{"compound": "rhombohedral ordered GaP0.25Sb0.75", "space_group": "R3m", "method": "r²SCAN", "formation enthalpy [eV per atom]": -0.24}
{"compound": "rhombohedral Co12CaB6", "space_group": "R-3m", "method": "r²SCAN", "slope of ln(magnetic moment) vs. ln(volume)": 1.60, "bulk modulus B [GPa]": 203}
{"compound": "CsEu2F7", "space_group": "Cmmm", "method": "the Hubbard-I limit (on PBEsol, with multiplets scaled to measurement)", "CT energy (filled bands → 4f) [eV]": 5.03, "mean lanthanide oxidation state in the Hubbard-I limit": 3}
{"compound": "monoclinic Bi2Pd2ScY", "space_group": "Pm", "method": "r²SCAN", "ΔE_hull [meV/atom]": 9, "cohesive energy Ec [eV per atom]": 4.46, "crystallographic density Dx [g/cm³]": 8.91, "heat of formation with spin-orbit effects included [eV per atom]": -0.930}
{"compound": "Y3AgAl3", "space_group": "C2/m", "method": "r²SCAN", "44 component of the elastic stiffness tensor in Voigt notation [GPa]": 55.4, "55 component of the elastic stiffness tensor in Voigt notation [GPa]": 37.3, "66 component of the elastic stiffness tensor in Voigt notation [GPa]": 43.7, "15 component of the elastic stiffness tensor in Voigt notation [GPa]": -1.0, "25 component of the elastic stiffness tensor in Voigt notation [GPa]": 0.9, "35 component of the elastic stiffness tensor in Voigt notation [GPa]": 2.7}
{"compound": "monoclinic As2Te3(201)/cubic GaSb(110) junction", "method": "r²SCAN+rVV10", "interface separation energy [J/m²]": 0.30, "shortest film–substrate distance [Å]": 2.73, "interfacial dipole energy [eV]": -0.08}
{"compound": "tetragonal Rh2MgP2", "space_group": "I4/mmm", "method": "r²SCAN", "free-carrier plasma frequency [eV]": 2.47, "r.m.s. Fermi speed [×10⁵ m/s]": 3.86, "ρ·λ [×10⁻¹⁶ Ω m²]": 33.6, "min. plasma freq. [eV]": 2.18, "maximum plasma energy ħω_p [eV]": 2.97, "ρλ along the most favorable axis [×10⁻¹⁶ Ω m²]": 22.3}
{"compound": "monoclinic Pb4B2O10S", "space_group": "P21/c", "system": "geometry: r2SCAN", "measured": "band gap = 4.03 eV (monoclinic)", "method": "PBE0", "computed minimum direct energy gap [eV]": 5.10}
{"compound": "P63/mmc TaS2(0001) on Im-3m W(111)", "method": "r²SCAN+rVV10", "interface separation energy [J/m²]": 2.51, "shortest film–substrate distance [Å]": 2.29, "CPD [eV]": 1.91}
{"compound": "SrHfO3", "space_group": "Cmcm", "system": "(010) surface, ending in O over Hf2O2, from the bulk band edges", "method": "HSE06", "surface electron affinity [eV]": 0.95}
{"compound": "GaH2P3O10", "space_group": "P21/c", "method": "r²SCAN", "ΔE_hull [meV/atom]": 0.0, "cohesive energy Ec [eV per atom]": 4.96, "crystallographic density Dx [g/cm³]": 2.97}
{"compound": "AlAs/Al0.6875Ga0.3125As on Al0.6875Ga0.3125As(001)", "method": "HSE06 with spin–orbit coupling", "electron barrier from the first layer into the second layer [eV]": 0.170, "hole barrier from the first layer into the second layer [eV]": -0.188, "computed band gap Eg of the first layer [eV]": 1.986, "computed band gap Eg of the second layer [eV]": 1.968}
{"compound": "P-3m1 Nd2O2S(01-11) on Fd-3m Ge(100), fit 2", "method": "r²SCAN+rVV10", "interface separation energy [J/m²]": 0.882, "shortest film–substrate distance [Å]": 2.07, "interfacial dipole energy [eV]": -1.91}
{"compound": "tetragonal Sr3Ge2O7", "space_group": "I4/mmm", "method": "r²SCAN", "electronic dielectric constant": 3.92, "lattice contribution to the permittivity ε_latt": 12.9, "refr. index": 1.98, "birefringence": 0.010, "reflectivity below the band gap": 0.108, "electronic polarizability αe [Å³ per formula unit]": 17.2}
{"compound": "orthorhombic Ti2HfP4", "space_group": "Immm", "method": "GGA-PBEsol", "formation enthalpy [eV per atom]": -1.01}
{"compound": "trigonal Pb2SiC3", "space_group": "P3m1", "method": "HSE06", "volume per atom [Å3/atom]": 15.7}
{"compound": "Al3GaN3P", "space_group": "Cm", "method": "r²SCAN+D3(BJ)-ATM", "volume per atom [Å3/atom]": 12.7}
{"compound": "tetragonal Rh6CrW", "space_group": "P4/mmm", "method": "r²SCAN", "Vzz at the W nucleus [×10²¹ V/m²]": -1.75, "quadrupole asymmetry parameter for tungsten": 0.00, "Vzz at the Cr nucleus [×10²¹ V/m²]": 0.17, "quadrupole asymmetry parameter for chromium": 0.00, "magnitude of e²qQ/h at the Cr site [MHz]": 0.630, "highest Cr NQR frequency [MHz]": 0.315}
{"compound": "orthorhombic Ta2Ca3O8", "space_group": "Cmce", "method": "r²SCAN", "Ta 5d orbital occupancy per atom": 2.5, "centroid of the occupied Ta 5d PDOS (E_VBM = 0) [eV]": -2.76, "O 2p orbital occupancy per atom": 5.0, "centroid of the occupied O 2p PDOS (E_VBM = 0) [eV]": -1.70}
{"compound": "rhombohedral NiCo3Sb12", "space_group": "R-3", "method": "r²SCAN", "11 component of the elastic stiffness tensor in Voigt notation [GPa]": 162, "12 component of the elastic stiffness tensor in Voigt notation [GPa]": 47.9, "13 component of the elastic stiffness tensor in Voigt notation [GPa]": 54.8, "33 component of the elastic stiffness tensor in Voigt notation [GPa]": 155, "44 component of the elastic stiffness tensor in Voigt notation [GPa]": 63.5, "14 component of the elastic stiffness tensor in Voigt notation [GPa]": -10.6}
{"compound": "monoclinic ICl3", "space_group": "P21/c", "system": "hydrogen interstitial, host decomposition products as atomic reservoirs", "method": "r²SCAN+rVV10 with HSE06 band edges", "ΔEf(q = +1) with the Fermi energy at the VBM [eV]": -0.29, "ΔEf(q = 0) with the Fermi energy at the VBM [eV]": 1.03, "ΔEf(q = -1) with the Fermi energy at the VBM [eV]": 3.02}
{"compound": "cubic AuNi4Sc", "space_group": "F-43m", "system": "uniaxial strain ∥ [111]: +2.4%", "method": "r²SCAN", "lowest q = 0 optical phonon frequency ν_opt (minus sign if imaginary) [cm^-1]": 107.9}
{"compound": "orthorhombic I", "measured": "cohesive energy = 1.11 eV per atom (0 K)", "method": "diffusion Monte Carlo on cohesion (with LDA's fixed nodes)", "E_coh (DMC) [eV per atom]": 1.25}
{"compound": "rhombohedral Cr2AlY2F15", "space_group": "R-3c", "system": "(10-110) surface plane", "method": "the study of adsorption in HSE06 (starting from r²SCAN's structures)", "CO adsorption energy (HSE06) [eV]": -0.91}
{"compound": "orthorhombic SnLa6P4", "space_group": "Cmcm", "system": "(001) surface plane, outermost layer La, subsurface P", "method": "r²SCAN+rVV10", "WF [eV]": 2.61}
{"compound": "beta-Si3N4", "space_group": "P63/m", "system": "interstitial H", "method": "r²SCAN", "ε(−1/+1) − Ev [eV]": 2.68}
{"compound": "Y2CuZn", "space_group": "Fm-3m", "method": "r²SCAN", "volume per atom [Å3/atom]": 21.7}
{"compound": "orthorhombic Ru5Sc6Ge", "space_group": "Immm", "method": "r²SCAN", "worst-axis resistivity scaling figure of merit ρ0 × λ [×10⁻¹⁶ Ω m²]": 34.0}
{"compound": "hexagonal BeNiLa2I", "space_group": "P-6m2", "method": "r²SCAN+rVV10", "Vzz at the Ni nucleus [×10²¹ V/m²]": 6.71, "quadrupole asymmetry parameter for nickel": 0.00, "magnitude of e²qQ/h at the Ni site [MHz]": 26.3, "highest Ni NQR frequency [MHz]": 13.1, "Vzz at the Be nucleus [×10²¹ V/m²]": 0.47}
{"compound": "C6H12N2PdS4", "space_group": "P-1", "method": "PET-OMat-S+D3(BJ) (machine-learned potential)", "remark": "doubtful: it relaxed to a cell whose proportions differ from the given one's by over 8%", "volume per atom [Å3/atom]": 11.1}
{"compound": "trigonal SnBiCsBr6", "space_group": "P312", "method": "r²SCAN+rVV10 shifted to the HSE06 gap", "refractive index in the long-wavelength limit": 2.01, "electronic dielectric constant": 4.05, "refractive index at 589 nm": 2.11, "Δn(λ → ∞)": 0.007, "birefringence at 589 nm": 0.013, "Abbe value": 13}
{"compound": "triclinic C16H10O2S", "space_group": "P-1", "method": "r²SCAN+rVV10 shifted to the HSE06 gap", "computed excess of the optical onset over the energy gap [eV]": 0.09, "photon energy at which the direct absorption coefficient reaches 10 μm⁻¹ [eV]": 2.52, "direct absorption coefficient at 589 nm [per μm]": 0.00, "theoretical maximum power conversion efficiency of a 0.5 μm thick solar cell from direct absorption [%]": 11.2}